Ir6LaSi4 (P-6m2, hexagonal) by r2SCAN -> E_hull 0.0 meV atom⁻¹, cohesive energy 6.83 eV atom⁻¹, electronic density of states at the Fermi level N(E_F) 0.28 per eV per atom, bare Sommerfeld coefficient 7.2 mJ/(mol K²), mass per unit volume 14.13 g cm⁻³, energy of formation including the spin-orbit interaction -0.863 eV atom⁻¹
La2Zn3 (Cmcm) by r2SCAN -> E_hull 34 meV atom⁻¹, cohesive energy 2.79 eV atom⁻¹, electronic density of states at the Fermi level N(E_F) 0.92 per eV per atom, bare Sommerfeld coefficient 10.85 mJ/(mol K²), mass per unit volume 6.46 g cm⁻³
molybdenum dinitride (MoN2) (P-6m2, hexagonal) by r2SCAN -> heat capacity at constant volume (50 K) 1.5 J/(mol K), heat capacity at constant volume (100 K) 9.3 J/(mol K), heat capacity at constant volume (200 K) 29.1 J/(mol K), heat capacity at constant volume (298 K) 44.4 J/(mol K), heat capacity at constant volume (600 K) 63.9 J/(mol K), heat capacity at constant volume (1000 K) 70.5 J/(mol K)
TlPdEr (P-62m, hexagonal) by r2SCAN (remark: 4f levels left out) -> E_hull 0.0 meV atom⁻¹, electronic density of states at the Fermi level N(E_F) 0.72 per eV per atom, bare Sommerfeld coefficient 5.10 mJ/(mol K²), mass per unit volume 12.31 g cm⁻³, energy of formation including the spin-orbit interaction -0.749 eV atom⁻¹
TiHf2C2(001) slab (C2/m, monoclinic), 5.9 Å film by PBEsol+DMFT -> γ 6.535 mJ/(mol K²)
Co2LaB2N (I4/mmm, tetragonal) by r2SCAN -> E_hull 73 meV atom⁻¹, cohesive energy 5.78 eV atom⁻¹, electronic density of states at the Fermi level N(E_F) 0.19 per eV per atom, bare Sommerfeld coefficient 2.76 mJ/(mol K²), mass per unit volume 7.34 g cm⁻³
In5P3As2 (Imm2, orthorhombic) by PBEsol -> lowest optical phonon frequency at Γ (imaginary shown as negative) 45.48 cm⁻¹, average linear thermal expansion coefficient at 300 K 4.174 ×10⁻⁶ K⁻¹, macroscopic Grüneisen parameter at 300 K 0.536, isobaric heat capacity C_p at T = 300 K 231.5 J/(mol K), entropy at 298.15 K 353.8 J/(mol K)
L12 Ni3Pt(311) slab (Pm-3m, cubic), 5.4 Å film by PBEsol+DMFT -> γ 104.76 mJ/(mol K²)
NiZr2Hf (Cmcm, orthorhombic) by r2SCAN -> E_hull 21 meV atom⁻¹, cohesive energy 5.83 eV atom⁻¹, electronic density of states at the Fermi level N(E_F) 1.09 per eV per atom, bare Sommerfeld coefficient 10.32 mJ/(mol K²), mass per unit volume 8.88 g cm⁻³, energy of formation including the spin-orbit interaction -0.233 eV atom⁻¹
bismuth oxyselenide (Bi2O2Se) (I4/mmm, tetragonal), at 2.5 GPa by PBEsol -> entropy at 298.15 K 164.45 J/(mol K); vs experimental value: Bi2O2Se (I4/mmm): standard entropy 179.9 J/(mol K) (298 K, temperature dependence of measured decomposition pressure)
GaZn2Ti3 (P4/mmm, tetragonal) by PBEsol+DMFT -> γ 20.442 mJ/(mol K²)
PdHgNa4O3 (P4/mmm, tetragonal), double counting: following, bands: pbesol, kelvin: 600 by PBEsol+DMFT at 600 K -> spectral weight on magnetic ions normalised to the total at the poorer edge of the DMFT energy gap, assigned 0 if there is no gap or a broad band sets it 0.00 %, electronic heat capacity coefficient by DMFT 12.6 mJ/(mol K²)
V2CSn (R-3m) by PBEsol+DMFT -> γ 9.984 mJ/(mol K²)
InPt6Pd2 (P42/mnm, tetragonal) by r2SCAN -> E_hull 0.0 meV atom⁻¹, cohesive energy 5.20 eV atom⁻¹, electronic density of states at the Fermi level N(E_F) 0.98 per eV per atom, bare Sommerfeld coefficient 20.88 mJ/(mol K²), mass per unit volume 17.77 g cm⁻³, energy of formation including the spin-orbit interaction -0.218 eV atom⁻¹
IrFe3P2 (Pmc21, orthorhombic) by r2SCAN -> E_hull 129 meV atom⁻¹, cohesive energy 4.95 eV atom⁻¹, electronic density of states at the Fermi level N(E_F) 0.21 per eV per atom, bare Sommerfeld coefficient 3.00 mJ/(mol K²), mass per unit volume 10.14 g cm⁻³, energy of formation including the spin-orbit interaction -0.295 eV atom⁻¹
CaLa3Rh4O12 (Pm) by r2SCAN -> E_hull 5 meV atom⁻¹, cohesive energy 5.75 eV atom⁻¹, electronic density of states at the Fermi level N(E_F) 0.35 per eV per atom, bare Sommerfeld coefficient 16.6 mJ/(mol K²), mass per unit volume 7.20 g cm⁻³
NiVNaAs2 (I-4m2, tetragonal) by PBEsol+DMFT -> γ 6.270 mJ/(mol K²)
AgRbCsCl4 (Cmcm, orthorhombic) by r2SCAN+rVV10 -> E_hull 32 meV atom⁻¹, cohesive energy 3.06 eV atom⁻¹, electronic density of states at the Fermi level N(E_F) 0.38 per eV per atom, bare Sommerfeld coefficient 6.23 mJ/(mol K²), mass per unit volume 3.67 g cm⁻³
wurtzite aluminum antimonide (AlSb) by r2SCAN, harmonic, at constant volume -> lattice specific heat at 298 K in the harmonic approximation (r2SCAN) 45.4 J/(mol K); vs experimental value: AlSb (zincblende, F-43m): heat capacity 48.4 J/(mol K)
CuAl2-type NiZr2 by PBEsol+DMFT at 600 K with a fixed double counting, paramagnetic -> DMFT-calculated electronic gap of the paramagnet 0.0 eV, m*/m_DFT from DMFT 1.04, γ_DMFT per f.u. 7.7 mJ/(mol K²), largest DMFT instantaneous local moment m_inst along the spin quantisation axis 1.04 μ_B, DMFT long-time local moment along one axis in the paramagnetic state, maximum over sites 0.03 μ_B; vs experimental value: band gap 0 eV (a metal, no gap), Sommerfeld coefficient 14.55 mJ/(mol K²) (CuAl2 type)
SnNi6Ca2C (R-3m, rhombohedral), +2.4% biaxial strain in the (0001) plane by PBEsol+DMFT -> γ 20.47 mJ/(mol K²)
TaCu3TeSe3 (R3m, rhombohedral) by r2SCAN -> phonon contribution to the entropy (T = 50 K) 41.6 J/(mol K), phonon contribution to the entropy (T = 100 K) 115.2 J/(mol K), phonon contribution to the entropy (T = 200 K) 227.2 J/(mol K), phonon contribution to the entropy (T = 298 K) 300.8 J/(mol K), phonon contribution to the entropy (T = 600 K) 436.8 J/(mol K), phonon contribution to the entropy (T = 1000 K) 538.4 J/(mol K)
TiRhAs (P-62m) by r2SCAN -> E_hull 99 meV atom⁻¹, cohesive energy 5.25 eV atom⁻¹, electronic density of states at the Fermi level N(E_F) 0.44 per eV per atom, bare Sommerfeld coefficient 3.12 mJ/(mol K²), mass per unit volume 8.32 g cm⁻³
Hf4TiRu5 (P4/mmm) by r2SCAN -> E_hull 19 meV atom⁻¹, cohesive energy 7.00 eV atom⁻¹, electronic density of states at the Fermi level N(E_F) 0.19 per eV per atom, bare Sommerfeld coefficient 4.5 mJ/(mol K²), mass per unit volume 12.84 g cm⁻³, energy of formation including the spin-orbit interaction -0.848 eV atom⁻¹